[DFT (LDA)] In3AlP3As (Amm2) (remark: doubtful: it includes the strain energy of another functional's geometry): formation energy = -0.3 eV/atom
[r2SCAN+rVV10] C4H4N2O2 (Pbca, No. 61): formation energy = -0.2 eV/atom
[AM05] La4InSbSe2 (P2/m, No. 10) (remark: doubtful: it includes the strain energy of another functional's geometry): formation energy = -1.4 eV/atom
[DFT (r2SCAN)] CsAuGeS4 (P4_2/mnm, No. 136): formation energy = -0.7 eV/atom
[DFT (r2SCAN)] diiron silicide (Pnma, No. 62): formation energy = -0.2 eV/atom [expt.: Fe2Si (phase not stated): formation enthalpy = -77.9 kJ/mol]
[DFT-PBEsol] GdPt2 (Fd-3m): formation energy = -1.1 eV/atom [expt.: formation enthalpy = -299.9 kJ/mol (powder, direct synthesis calorimetry)]
[DFT (r2SCAN)] Pd4Pt3P2 (P-1, No. 2): formation energy = -0.4 eV/atom
[hybrid DFT (HSE06)] ScGa3N4 (Cmc2_1, No. 36): formation energy = -0.8 eV/atom
[DFT (r2SCAN)] Cu2Ta3S6 (Cmc2_1, No. 36): formation energy = -1.0 eV/atom
[DFT (r2SCAN)] Sn1−xSix (x = 0.033) (Fd-3m, No. 227), substitutionally disordered alloy: formation energy = 0.0 eV/atom
[hybrid DFT (HSE06)] Na15Zr8ClO24 (Cm, No. 8): formation energy = -2.6 eV/atom
[DFT-PBEsol] Ga3AlP2Sb2 (P3m1, No. 156): formation energy = -0.2 eV/atom